First-principles data

Calculations on Ta3MoSe2S6 in Imm2 with r2SCAN+rVV10 yield a plasma frequency of 1.25 eV, a rms Fermi velocity of 2.09 ×10⁵ m/s, a resistivity times mean free path of 73.7 ×10⁻¹⁶ Ω m², a lowest plasma frequency of 0.21 eV, a highest plasma frequency of 1.74 eV and a resistivity times mean free path along best axis of 40.7 ×10⁻¹⁶ Ω m². Calculations on Bi$_2$OS$_2$ in P4/nmm with vdW-DF-C09 yield a lowest optical phonon at the zone centre (negative if imaginary) of 26.29 cm⁻¹. With r2SCAN meta-GGA, we obtain for MgAl$_2$ in I4$_1$/amd a mean Bader charge (Mg) of 1.51 e and a mean Bader charge (Al) of -0.76 e. With r2SCAN meta-GGA, we obtain for crystalline TaC on amorphous ZrO2 with 7 O/nm² between them (remark: a learned potential made the glass) a work function of the parted electrode of 5.431 eV. Calculations on VSeCl in C2/m with r2SCAN+rVV10 yield a mean Bader charge (V) of 1.45 e, a mean Bader charge (Se) of -0.78 e and a mean Bader charge (Cl) of -0.67 e. Calculations on SrCaZnSbP in Cmc2$_1$ with r2SCAN+rVV10 yield a bulk over shear modulus of 1.47, a longitudinal sound speed of 4.50 km/s, a transverse sound speed of 2.68 km/s, a mean sound speed of 2.97 km/s, a Debye temperature of 294 K and a minimum lattice thermal conductivity of 0.61 W/(m K). Calculations on anti-CdCl2-type Y$_2$C with r2SCAN+D4 yield a density of 4.57 g/cm³, an energy above competing phases of -63 meV/atom and a states at Fermi level of 0.41 per eV per atom. With G0W0@r2SCAN (with r2SCAN's spin-orbit coupling added), we obtain for CsAgSiTe$_3$ in C2/m a calculated least direct gap by G0W0 with spin-orbit coupling of 2.08 eV and a calculated excess of the least direct gap over the band gap by G0W0 with spin-orbit coupling of 0.04 eV. With HSE06 with r2SCAN's spin-orbit shift, we obtain for a vertical MgAl$_2$Se$_4$/WS$_2$ heterostructure of monolayers a calculated lower sheet's gap of 2.044 eV and a calculated upper sheet's gap of 2.101 eV. With r2SCAN meta-GGA, we obtain for CaTiN$_2$ in P4/nmm (spin-paired calculation) a volume of 13 Å³ per atom. As measured, CaTiN2 (Pmmn) has a volume of 13.41 Å³/atom (293 K, diffraction). With HSE06 hybrid DFT, we obtain for the Mg$_2$Nb$_2$O$_7$(021) surface in C2/m (top layer O, then O, from the bulk band edges) a surface electron affinity of 4.5 eV. With r2SCAN, harmonic, we obtain for TiRu$_6$Ga$_5$ in Cmmm a top of the phonon spectrum by r2SCAN of 275 cm⁻¹, a lowest phonon among the waves that double the cell (negative if imaginary) by r2SCAN of 65 cm⁻¹, a ratio of the lowest phonon gap's upper edge to its lower (1 if there is no gap) by r2SCAN of 1 and a harmonic heat capacity per volume at 298 K by r2SCAN of 2.84 MJ/(m³·K).